{"compound": "Ga4PAsSb2", "space_group": "I-42m", "method": "PET-OMat-S+D3(BJ) (machine-learned potential)", "V/N [A^3/atom]": 25.1}
{"compound": "ZrH3", "space_group": "Pm-3n", "method": "r2SCAN", "V/N [A^3/atom]": 7.1}
{"compound": "Al4P3Sb", "space_group": "R3m", "method": "PBEsol", "V/N [A^3/atom]": 22.4}
{"compound": "Li3DySb2", "space_group": "P-3m1", "method": "r2SCAN", "V/N [A^3/atom]": 21.3}
{"compound": "rock-salt BaSe", "space_group": "Fm-3m", "system": "biaxial ε_∥ = +0.75%, (001) plane", "method": "PBEsol", "V/N [A^3/atom]": 35.7, "measured": "unstrained BaSe (Fm-3m): volume = 35.94 Å³/atom (diffraction)"}
{"compound": "B1 NaBr", "system": "under 0.5 GPa pressure", "method": "LDA", "V/N [A^3/atom]": 24.0, "measured": "NaBr (Fm-3m) at ambient pressure: volume = 26.64 Å³/atom (diffraction)"}
{"compound": "hcp Re", "space_group": "P63/mmc", "system": "+2.4% biaxial strain in the (0001) plane", "method": "r2SCAN", "V/N [A^3/atom]": 15.1, "measured": "unstrained Re (P63/mmc): volume = 14.71 Å³/atom (diffraction)"}
{"compound": "Sc2SbP", "space_group": "P4/mmm", "method": "PBE", "V/N [A^3/atom]": 22.2}